DFT-r2SCAN run on LiMgPtAl (space group F4̄3m) finished: first-neighbor distance r(Li–Al) = 2.68 Å, first-neighbor distance r(Li–Mg) = 2.68 Å, first-neighbor distance r(Mg–Pt) = 2.68 Å
r²SCAN with HSE06 band edges run on Mg2GeO4 (space group Fd-3m), interstitial Mg (remark: further charges may be stable) finished: PL FWHM (300 K, hole capture, initial charge 0) = 0.73 eV
r²SCAN+U run on Sr₅Cr₅O₁₄ (space group R3̄m) finished: Fermi-level spin polarization = 99 %
DFT-PBEsol run on ZrAu₃ (space group Pmmn), (100) slab, 12.0 Å thin film finished: surface formation energy = 1.5 J/m2
DFT-r2SCAN run on La₆In₂Ga (space group P6̄2m) finished: ΔH_f = -0.5 eV/atom
DFT-r2SCAN run on ScCo₄Zn₈ (space group I4/mmm) finished: optical dielectric constant (real part, 633 nm) = -1.8, imaginary dielectric function ε_2(633 nm) = 20
DFT-r2SCAN run on ZnMnO₂ (space group I4̄2d) finished: volume per atom = 12 Å^3/atom
r²SCAN shifted to the HSE06 gap run on Cu₆PS₅Br (space group R3c) finished: calculated E_onset − E_g = 0.66 eV, lowest photon energy with direct absorption coefficient α_dir ≥ 10 μm⁻¹ = 3.23 eV, direct absorption coefficient at 589 nm = 0.11 per μm, ideal PCE at 0.5 μm absorber thickness (direct transitions only) = 10.7 %
DFT-r2SCAN run on KNi2Ge2 (space group I4/mmm) finished: ΔH_f = -0.2 eV/atom
TPSS run on β-tin, under uniaxial strain of -2.4% in the [100] direction finished: volume per atom = 28 Å^3/atom; vs experiment: unstrained Sn (I41/amd): volume = 27.05 Å³/atom (diffraction)
r²SCAN+rVV10 with HSE06 band edges run on tetragonal ZrO₂(001)/CaS(100) finished: VBO (ZrO₂ relative to CaS) = -2.89 eV, CBO (ZrO₂ relative to CaS) = -0.594 eV
DFT-HSE06 run on CsEuCr₂O₈ (space group P3̄m1) finished: calculated electronic band gap = 3.4 eV